{"formula": "Fe3CuSb4Te4", "sg": "Pm", "xc": "PBEsol", "remark": "not the ground state", "volume [Å³ per atom]": 27.4}
{"formula": "orthorhombic V₁₆RbS₄", "sg": "Cmmm, no. 65", "xc": "r2SCAN", "volume [Å³ per atom]": 15.7}
{"formula": "tetragonal Rh₆TiGe", "sg": "P4/mmm, no. 123", "xc": "r2SCAN", "volume [Å³ per atom]": 13.9}
{"formula": "Ti3Cu4", "sg": "I4/mmm", "case": "-2.4% uniaxial strain along [001]", "experiment": "unstrained Ti3Cu4 (I4/mmm): volume = 13.86 Å³/atom (diffraction)", "xc": "r2SCAN", "volume [Å³ per atom]": 13.6}
{"formula": "monoclinic Sn₃S₅", "sg": "P2₁/m, no. 11", "xc": "r²SCAN+rVV10", "volume [Å³ per atom]": 24.1}
{"formula": "2H-NbS₂", "case": "uniaxially strained by -2% along [11-20]", "xc": "GFN1-xTB (tight binding)", "remark": "doubtful: this method may have relaxed the cell to another structure than the given one", "volume [Å³ per atom]": 15.6}
{"formula": "monoclinic Cu₄AgRh₃", "sg": "Cm, no. 8", "xc": "PBEsol", "volume [Å³ per atom]": 13.0}
{"formula": "orthorhombic CoZr₃As₂", "sg": "Pnma, no. 62", "xc": "r2SCAN", "volume [Å³ per atom]": 18.0}